When hexagonal lanthanum sesquioxide (space group P-3m1, no. 164) (-1% uniaxial strain along [1-100]) is calculated with r²SCAN, the average volume per atom is 16.4 Å³/atom. Experiment gives unstrained La2O3 (Ia-3) a volume of 18.62 Å³/atom (diffraction).
We ran GGA-PBEsol on NaUO<sub>4</sub> (space group R-3m, no. 166) and found that its average volume per atom is 13.3 Å³/atom. Experimentally, it has a volume of 13.28 Å³/atom (diffraction).
We ran HSE on ZnHgSn2P3Sb (space group P1) and found that its average volume per atom is 26.1 Å³/atom.
We ran MACE-MPA-0 (machine-learned potential) on Cd<sub>7</sub>SSe<sub>4</sub>Te<sub>2</sub> (space group R-3m, no. 166) and found that its average volume per atom is 24.7 Å³/atom.
We ran r²SCAN on Ba5RhAu2 (space group Pbam) and found that its average volume per atom is 37.3 Å³/atom.
When YScOS<sub>2</sub> (space group P4/nmm, no. 129) is calculated with GGA-PBEsol, the average volume per atom is 18.1 Å³/atom.
We ran PET-OMat-S (machine-learned potential) on NaAgGa<sub>2</sub>Te<sub>4</sub> (space group I-4, no. 82) (-2.25% biaxial strain in the (001) plane) and found that its average volume per atom is 33.1 Å³/atom.
When MnFe (space group Pmmn, no. 59) is calculated with r2SCAN-L, the average volume per atom is 10.3 Å³/atom.
We ran GGA-PBEsol on Sr<sub>2</sub>IrH<sub>5</sub> (space group I4mm, no. 107) (+2.4% uniaxial strain along [001]) and found that its average volume per atom is 13.7 Å³/atom.
When Cu2STe (space group I-42d) is calculated with SevenNet-0 (machine-learned potential) (remark: doubtful: it relaxed to a cell whose proportions differ from the given one's by over 8%), the average volume per atom is 21.2 Å³/atom.
We ran PET-OMAD-S (machine-learned potential) on Hf<sub>2</sub>TiC<sub>3</sub> (space group I4/mmm, no. 139) and found that its average volume per atom is 11.6 Å³/atom.
We ran r2SCAN+rVV10 on Ba<sub>11</sub>Sb<sub>10</sub> (space group Immm, no. 71) and found that its average volume per atom is 39.2 Å³/atom. In the lab, it shows a volume of 38.60 Å³/atom (diffraction).
We ran GGA-PBEsol on beta-niobium hemicarbide (space group P-31m, no. 162) (-2% uniaxial strain along [11-20]) and found that its average volume per atom is 13.6 Å³/atom.
We ran r²SCAN on LaRh<sub>2</sub>Sn<sub>2</sub> (space group I4/mmm, no. 139) and found that its average volume per atom is 22.2 Å³/atom.
When gamma-molybdenum monocarbide (space group P-6m2, no. 187) (+1% uniaxial strain along [1-100]) is calculated with GGA-PBEsol, the average volume per atom is 10.2 Å³/atom.
When SnS3 (space group P4/nmm) is calculated with HSE, the average volume per atom is 22.4 Å³/atom.
When Tl<sub>3</sub>MnPa<sub>2</sub>S<sub>6</sub> (space group C2/m, no. 12) is calculated with r2SCAN+rVV10, the average volume per atom is 24.9 Å³/atom.
When ZrCdGa<sub>2</sub> (space group P4/mmm, no. 123) is calculated with MS-PBEl, the average volume per atom is 18.3 Å³/atom.
When In<sub>3</sub>GaTe<sub>2</sub>Se<sub>2</sub> (space group R3m, no. 160) (-1.2% biaxial strain in the (0001) plane) is calculated with HSE06+D3, the average volume per atom is 31.4 Å³/atom.
When Cu<sub>4</sub>Se<sub>3</sub>Br (space group Pmn2<sub>1</sub>, no. 31) is calculated with r²SCAN, the average volume per atom is 20.9 Å³/atom.
When Sr<sub>2</sub>Ca (space group I4/mmm, no. 139) is calculated with r²SCAN, the average volume per atom is 52.1 Å³/atom.
We ran BEEF-vdW on TaFeNi2 (space group I4/mmm) and found that its average volume per atom is 12.7 Å³/atom.
When HfRbCsO3 (space group Cmcm, no. 63) is calculated with r²SCAN, the average volume per atom is 21.4 Å³/atom.
When Zr<sub>6</sub>Cu<sub>5</sub>Zn (space group Immm, no. 71) is calculated with r²SCAN, the average volume per atom is 17.6 Å³/atom.
When TaNiPt (space group C2/m, no. 12) (2 + 2 superlattice) is calculated with r²SCAN, the average volume per atom is 14.8 Å³/atom.
When Nb<sub>7</sub>Ru (space group Im-3m, no. 229) (+3% uniaxial strain along [001]) is calculated with HSE, the average volume per atom is 17.3 Å³/atom.
When Pd<sub>5</sub>Te (space group Cmmm, no. 65) is calculated with r²SCAN, the average volume per atom is 16.0 Å³/atom.
When Pb4Mg2Se5Te (space group P-3m1) is calculated with r²SCAN, the average volume per atom is 27.4 Å³/atom.
We ran r²SCAN on lanthanum(III) phosphate (LaPO<sub>4</sub>) (space group I4<sub>1</sub>/a, no. 88) and found that its average volume per atom is 12.4 Å³/atom. In the lab, LaPO4 (P21/c) shows a volume of 12.66 Å³/atom (diffraction).
We ran LDA on Heusler TiCu<sub>2</sub>In and found that its average volume per atom is 14.1 Å³/atom. In the lab, TiCu2In (Fm-3m) shows a volume of 15.05 Å³/atom (diffraction).
When Sc<sub>3</sub>VRu<sub>4</sub> (space group R-3m, no. 166) is calculated with r²SCAN, the average volume per atom is 15.5 Å³/atom.
When LiZrPd<sub>2</sub> (space group P6<sub>3</sub>/mmc, no. 194) is calculated with PET-OMAD-S (machine-learned potential), the average volume per atom is 16.2 Å³/atom.